Simulation summary

BaHfP₂O₈ (C2/m, monoclinic); hybrid DFT (HSE06); heat of formation: -3.0 eV atom⁻¹
Sc3ZnC (Imma); phonons alone in r2SCAN, at 300 K; r2SCAN electron mean free path at 300 K, including any spin-orbit correction: 1.6 nm; phonon-limited electrical resistivity at 300 K: 182.86 uOhm cm
InAu₄La (F4̄3m, cubic); PET-OMat-S (machine-learned potential); bulk modulus: 95 GPa
CaV2O4 (Pnma); DFT (r2SCAN); mean atomic volume: 10 Å³/atom [experiment: volume = 10.54 Å³/atom (diffraction)]